Computed values

Formula & Space group & System & Functional & Remark & Result & lab value \\
\hline
CaPt$_2$Al & Pmmn, orthorhombic & - & r2SCAN & metallic, and in good metals electrons carry most of the heat & Pugh's ratio B/G 2.55; speed of sound (longitudinal) 3.40 km s⁻¹; S-wave velocity V$_S$ 1.73 km s⁻¹; mean sound speed 1.93 km s⁻¹; Debye temperature θ$_D$ 212 K; minimum lattice thermal conductivity κ$_{min}$ 0.51 W/(m·K) & - \\
MnAgAu$_2$ & Fm-3m, cubic & - & r2SCAN & - & real permittivity ε′ at 633 nm -12; imaginary part of the dielectric function at 633 nm 15 & - \\
R-Nb2O5 & C2/m & W on Nb's site & HSE06 & further charges may be stable & no-phonon line energy for hole trapping by the defect in charge state 0 3.31 eV; reorganisation energy λ for hole capture by a centre of charge 0 0.91 eV; mean phonon energy E$_{ph}$ for capture of a hole by the 0 charge state 95 meV; Huang–Rhys factor S (lower bound, hole capture, q = 0) 9.6; classical NMP hole-capture barrier (initial charge state 0) 1.57 eV; vertical emission energy for radiative hole capture by the 0 state 2.40 eV & - \\
Co$_2$Ni$_5$Pt$_2$ & C2/m, monoclinic & - & r2SCAN+SOC & - & magnetic anisotropy energy density 1.47 MJ/m³; magnetic anisotropy energy (MAE) 0.14 meV per magnetic atom; magnetocrystalline anisotropy field μ₀H_A 4.0 T; magnetic hardness parameter √(K/(μ₀M_s²)) 1.46; upper limit of the energy product 174 kJ/m³; spin-only saturation magnetization μ₀M_s 0.93 T & - \\
melilite-type Y$_2$Be$_2$GeO$_7$ & - & - & HSE06 & - & computed band gap 6.44 eV & - \\
MgZn$_3$Al$_2$ & C2/c, monoclinic & - & r2SCAN & - & ratio of absorption cross-section to particle volume for a small sphere suspended in water at wavelengths of 400 to 700 nm 5.0 μm²/μm³; ratio of absorption cross-section to particle volume for a small sphere suspended in water at wavelengths of 700 to 1350 nm 1.1 μm²/μm³ & - \\
SrPt2Ge & Pnma & - & r2SCAN & - & DOS at the Fermi level 0.36 per eV per atom & - \\
15R-zinc sulfide & - & biaxially strained by +3% in the (0001) plane & PBEsol & - & energy difference ΔE with respect to the unstrained lattice 16.18 meV per atom; average of the two in-plane principal stresses (tension taken as positive) 4.315 GPa & - \\
monoclinic zirconia & P2$_1$/c, monoclinic & pair made of a vacant O site and Ca on the Zr site & HSE06 & - & metastable E(+/0) - E$_{VBM}$ 0.59 eV; metastable E$_{CBM}$ - E(+/0) 4.62 eV & - \\
Sb$_2$Te$_3$ monolayer on a RuO$_2$(110) electrode & - & - & r2SCAN+rVV10 & the sheet didn't stay whole & work of separation without relaxation 0.586 J/m2; monolayer–substrate separation 2.02 angstrom; work function Φ of the contact 5.49 eV; change in vacuum level upon adsorption of the 2D material -0.713 eV & - \\
amorphous Zr57Y43 oxynitride with 16% N & - & - & r2SCAN+rVV10 & a learned potential made the glass & density 5.377 g/cc; modulus of elasticity in tension 129.307 GPa; mean number of nearest neighbours around a cation 6.227; mean bond distance 2.216 angstrom; formation energy -3.387 eV atom⁻¹ & - \\
lukechangite-(Ce) (Na$_3$Ce$_2$(CO$_3$)$_4$F) & - & - & r2SCAN+U & - & magnetisation μ$_{0M}$ 0.092 T & - \\
Cd$_2$ZnSe$_3$ & Cmc2$_1$, orthorhombic & at the lattice parameters of Cd$_2$ZnS$_3$ & GW (G0W0@r2SCAN) & - & computed lowest direct band-gap energy E$_{dir}$ 2.224 eV & unstrained Cd2ZnSe3 (alloy, P63mc): band gap 1.99 eV (295 K, photoluminescence) \\
HfZrC & C2/m, monoclinic & - & r2SCAN & - & ΔH$_f$ -0.72 eV atom⁻¹ & - \\
GaTe monolayer on a Pd(100) electrode & - & - & r2SCAN+rVV10 & - & work of separation without relaxation 1.62 J/m2; monolayer–substrate separation 2.24 angstrom; work function Φ of the contact 5.16 eV; change in vacuum level upon adsorption of the 2D material -0.672 eV & - \\
SrCa2Ga & Cmcm & - & r2SCAN & - & elastic tensor component C$_{11}$ 49.9 GPa; elastic tensor component C$_{12}$ 6.6 GPa; elastic tensor component C$_{13}$ 22.3 GPa; elastic tensor component C$_{22}$ 40.3 GPa; elastic tensor component C$_{23}$ 17.4 GPa; elastic tensor component C$_{33}$ 24.6 GPa & - \\